DFT results

compound & space group & system & theory & result & measured \\
\hline
ZrNiSi & Pnma & neutral Si vacancy, 24-atom cell & r2SCAN+SOC & D(E) averaged from about 0.4 eV below to about 0.4 eV above E$_{F}$ 0.549 states/eV per atom & - \\
LaCoPO & No. 129 & - & r2SCAN+SOC & net spin magnetization 0.11 T & saturation moment per atom 0.075 μB (1111-type tetragonal, powder, 5 K, SQUID dc magnetization) \\